First-principles data

| Crystal | Space group | Case | observed | Functional | Remark | Volume [Å³ per atom] |
|---|---|---|---|---|---|---|
| SrScZn2 | P4/mmm | - | - | r2SCAN | - | 23 |
| MnCr | P4/nmm | 4:4 superlattice | - | r2SCAN | - | 11 |
| NiCuGaAl | F-43m | - | - | r2SCAN | - | 12 |
| LaY4Bi5 | Immm | - | - | r²SCAN+rVV10 | - | 32 |
| Nb4Mn4Ni4Tl3Ga | P-43m | - | - | r2SCAN | not the ground state; doubtful | 15 |
| La2IrO6 | P21/c | - | - | r2SCAN | - | 15 |
| Y4Zr2In3N3 | C2/c | - | - | r2SCAN | - | 20 |
| Nb8Ag | I4/mmm | - | - | GFN1-xTB (tight binding) | - | 18 |
| Nb2VSiGe5 | C2 | - | - | PBEsol | - | 15 |
| Co0.254Ir0.746 | Fm-3m | random-alloy phase | - | r2SCAN | - | 14 |
| MgHf2Au3 | P4/mmm | - | - | revTPSS | - | 18 |
| ZnSnBiSb | R3m | - | - | r²SCAN+rVV10 | - | 32 |
| Ti2InC | R3m | - | - | r2SCAN | - | 15 |
| TiFeCo4 | F-43m | - | - | r2SCAN | doubtful | 12 |
| Hf2SiGe | Amm2 | - | - | LAK | - | 18 |
| ZrVNb2 | Imm2 | - | - | PBEsol | - | 17 |
| IrPdZn6 | Pmm2 | - | - | r2SCAN | - | 14 |
| Ba4SbTe2Cl | I4/mmm | - | - | vdW-DF-cx | - | 41 |
| Sc6ON5 | C2/m | - | - | r2SCAN | - | 11 |
| ThCr2Si2-type BaRh2As2 | - | - | - | SevenNet-l3i5 (machine-learned potential) | - | 22 |
| half-Heusler TiCoSn | - | - | volume = 18.08 Å³/atom (diffraction) | LDA | - | 16 |
| CdZn5SSe5 | Pm | - | - | MACE-MPA-0+D3(BJ) (machine-learned potential) | - | 23 |
| Hg2Cd2S3Se | P3m1 | - | - | PBEsol | - | 26 |
| CeInSiS4 | P-1 | - | - | r²SCAN+rVV10 | - | 25 |
| cubic inverse perovskite Ca3GeO | - | (001) plane strained biaxially by +3% | unstrained Ca3GeO (Pm-3m): volume = 21.14 Å³/atom (diffraction) | WC | - | 21 |
| HfIr4Zn2Sn | P4/mmm | - | - | r2SCAN | - | 15 |
| BiVO4 | Cmcm | - | BiVO4 (Pbcn): volume = 13.46 Å³/atom (diffraction) | r2SCAN | - | 16 |
| Cd2TeSSe4 | C2/m | 1:1 superlattice | - | SevenNet-0 (machine-learned potential) | - | 26 |
| Hf3Ni7 | P-1 | - | - | r2SCAN | - | 13 |
| LiY6Mg22 | Fm-3m | - | - | r2SCAN | - | 25 |
| Tl3OBr | P63/mmc | - | - | r²SCAN+rVV10 | - | 27 |
| Ba2CeMnO5 | P21/c | - | - | r²SCAN+U | - | 18 |